{"formula": "ordered Sc0.5Al0.5N", "sg": "R-3m, no. 166", "xc": "DFT (r2SCAN)", "volume [Å3/atom]": 10}
{"formula": "zircon-type hafnium(IV) silicate", "case": "complex formed by a substitutional N impurity at the O site and a H interstitial defect", "xc": "DFT (r2SCAN)", "binding energy of the complex for N_O^+ + H_i^+ -> (N_O–H_i)^2+ (positive if bound) [eV]": 0.27, "binding energy of the complex for N_O^- + H_i^+ -> (N_O–H_i)^0 (positive if bound) [eV]": 2.08}
{"formula": "LuAl3(BO3)4", "sg": "R32", "xc": "DFT (r2SCAN)", "occupation n_2p per B atom": 1.0, "normalized first moment of the occupied B 2p projected density of states about the VBM [eV]": -4.74, "occupation n_2p per O atom": 5.0, "normalized first moment of the occupied O 2p projected density of states about the VBM [eV]": -2.98}
{"formula": "SrB2SiS6", "sg": "P1, no. 1", "case": "on the lattice of BaB2SiS6", "xc": "DFT (PBEsol)", "softest optical mode frequency at q = 0 (negative if unstable) [cm^-1]": 68.65, "mean electronic dielectric constant ε_∞": 6.049, "orientationally averaged refractive index in the long-wavelength limit": 2.459}
{"formula": "calcium thioaluminate (CaAl2S4)", "sg": "I422, no. 97", "case": "+0.8% uniaxial strain along [100]", "measured": "unstrained CaAl2S4 (Fddd): band gap = 4.63 eV (single crystal, 300 K, optical energy gap)", "xc": "evGW0@r2SCAN", "calculated energy band gap [eV]": 5.4}
{"formula": "KTlAl2I8", "sg": "R-3, no. 148", "xc": "r2SCAN+rVV10", "aluminum electric field gradient (V_zz) [×10²¹ V/m²]": -0.39, "asymmetry parameter of the electric field gradient at Al": 0.00, "magnitude of the Al quadrupole coupling constant [MHz]": 1.37, "highest nuclear quadrupole resonance frequency of aluminum [MHz]": 0.410}
{"formula": "SnMoS4", "sg": "I41md, no. 109", "xc": "DFT (PBEsol)", "volume [Å3/atom]": 21}
{"formula": "Sc2RuPt", "sg": "P4/mmm", "xc": "DFT (r2SCAN)", "avg. Bader charge (Sc) [e]": 1.58, "avg. Bader charge (Ru) [e]": -1.52, "avg. Bader charge (Pt) [e]": -1.63}